PBE gives the (001) orthorhombic sulfur surface (Cmmm, No. 65) (10.3 Å film) a D(E) averaged from about 0.2 eV below to about 0.2 eV above EF of 0.520 states/eV per atom.
r2SCAN predicts that LuSc(BO3)2 (R-3) has a magnetization M of 0.00 μB/atom.
PBE predicts that zinc-blende GaP (F-43m) (-0.5% biaxial strain in the (001) plane) has an average electron effective mass of 0.32 m_0. Experiment gives GaP (F-43m) an electron mass of 0.25 m_e (n-type, cyclotron mass, B along [100], pulsed-field cyclotron resonance).
r2SCAN predicts that cubic KMgSb (F-43m, No. 216) has a ρ of 3.05 g/cm^3, a decomposition energy ΔEd (compound minus competing phases) of 320 meV per atom and a cohesive energy per atom of 2.13 eV/atom.
r2SCAN gives LiIn(TeO3)2 (P3) a magnetization M of 0.00 μB/atom.
HSE06 predicts that rhombohedral lead sulfite (R3m, No. 160) has a calculated Eg^dir of 3.89 eV.
PET-OMat-S (machine-learned potential) predicts that the (111) surface of CoAl3 (Pm-3m) (8.7 Å film) has a surface formation energy of 0.86 J m⁻².
PBEsol gives rhombohedral RuRh (R-3m, No. 166) a D(E) averaged from about 0.2 eV below to about 0.2 eV above EF of 0.986 states/eV per atom, an average Fermi velocity of 6.273 10⁵ m/s, a polarization-averaged intraband plasma energy of 9.324 eV, a ħω_p,ab of 9.575 eV, a Drude plasma energy ħω_p along the c axis of 8.801 eV and a bulk resistivity × MFP, directional mean of 4.122 10⁻¹⁶ Ω m².
PBE gives KCdAs (P4/nmm) a ρ of 4.41 g/cm^3, a decomposition energy ΔEd (compound minus competing phases) of -84 meV per atom and a cohesive energy per atom of 1.96 eV/atom.
PBE gives tetragonal Si5B2Se (I-42m, No. 121) a ρ of 3.03 g/cm^3, a decomposition energy ΔEd (compound minus competing phases) of 136 meV per atom, a cohesive energy per atom of 4.70 eV/atom and a density of states at the Fermi level of 0.11 per eV per atom.
r²SCAN+D3 gives 3R-ZrCl2 (R3m) a ρ of 4.19 g/cm^3 and a decomposition energy ΔEd (compound minus competing phases) of -103 meV per atom.
r2SCAN predicts that hexagonal Mg2Ni has a volume per atom of 16.7 Å3/atom. In the lab, it shows a volume of 17.17 Å³/atom (diffraction).
PBEsol gives tetragonal CSi5 (I-4m2, No. 119) a volume per atom of 16.4 Å3/atom.
PET-OMat-S (machine-learned potential) gives tetragonal TiRu2Ta (P4/mmm, No. 123) a K0 of 226 GPa.
PBEsol predicts that ScInAlN3 (P3m1) has a G_Hill of 127.4 GPa, a Young's modulus E in the Hill approximation of 318.6 GPa, a single-crystal elastic constant C11 of 406.8 GPa, a single-crystal elastic constant C12 of 133.7 GPa and a single-crystal elastic constant C13 of 99.19 GPa.
RPBE gives Pt3Pd on the Ir(111) substrate at a temperature of 60 °C and a pressure of 2000 Pa a lowest ΔE for place exchange with the second layer of 0.65 eV, an Ea(O + H) of 0.89 eV and a barrier height for OH + H of 0.34 eV.
r2SCAN predicts that NbReSi (P-62m) has a D(E) averaged from about 0.2 eV below to about 0.2 eV above EF of 0.643 states/eV per atom.
r2SCAN predicts that monoclinic PdVBr4 (P2/m, No. 10) has a volume per atom of 26.9 Å3/atom.
r²SCAN+U predicts that monoclinic RbMnCl4 (P21/c, No. 14) has a largest local moment of 3.77 μB, a magnetization of 0.27 T and a min(E_non-FM) − EFM of 1 meV per magnetic atom.
r2SCAN predicts that cubic ThMn (Pm-3m, No. 221) has a volume per atom of 24.9 Å3/atom.
optB88-vdW gives tetragonal NaLiCl2 (P4/mmm, No. 123) a volume per atom of 19.5 Å3/atom.
r2SCAN gives orthorhombic Cs2HgTa2O7 (Imm2, No. 44) a ρ of 7.98 g/cm^3, a decomposition energy ΔEd (compound minus competing phases) of 122 meV per atom and a cohesive energy per atom of 5.46 eV/atom.
PBE gives platinum a volume per atom of 15.6 Å3/atom. In experiments on it, the volume is 15.09 Å³/atom (diffraction).
HSE06 gives RbTlO2 (R-3m) a calculated energy gap of 2.03 eV.
r2SCAN predicts that 3R-CaSi2 (R-3m) has an E_f of -0.43 eV/atom. As measured, CaSi2 (C12, R-3m) has a formation enthalpy of -151 kJ/mol (298 K).
LAK predicts that monoclinic Ti3CN2 (C2/m, No. 12) has a calculated energy gap of 0.00 eV.
a learned potential, which relaxed it where DFT didn't predicts that orthorhombic BaGa3Ge3Te2 (Amm2, No. 38) has a volume after relaxation with a machine-learning potential only of 27.35 Å3/atom, a formation energy E_f from a purely MLIP-based relaxation of -0.462 eV/atom and a ML-predicted energy above hull at the ML-relaxed geometry of 109 meV per atom.
MEAM (force field) predicts that bcc vanadium (+0.75% biaxial strain in the (110) plane) has a total energy per atom referenced to zero strain of 0.994 meV per atom and a mean in-plane normal stress in the tension-positive convention of 1.517 GPa.
r²SCAN+rVV10 predicts that tetragonal KFeSb (P4/nmm, No. 129) has a largest local moment of 3.12 μB, a magnetization of 0.00 T and a min(E_non-FM) − EFM of -311 meV per magnetic atom.
r2SCAN gives orthorhombic LaPdAl (Pnma, No. 62) a ρ of 6.85 g/cm^3, a decomposition energy ΔEd (compound minus competing phases) of -21 meV per atom, a cohesive energy per atom of 4.71 eV/atom and a density of states at the Fermi level of 0.30 per eV per atom.
rev-vdW-DF2 gives monoclinic platinum(II) bromide (C2/m, No. 12) a ρ of 7.14 g/cm^3. Experiment gives PtBr2 (phase not stated) a density of 6.65 g/cm³ (298 K).
r²SCAN+rVV10 predicts that rhombohedral GePBr7 (R3m, No. 160) has a volume per atom of 37.1 Å3/atom.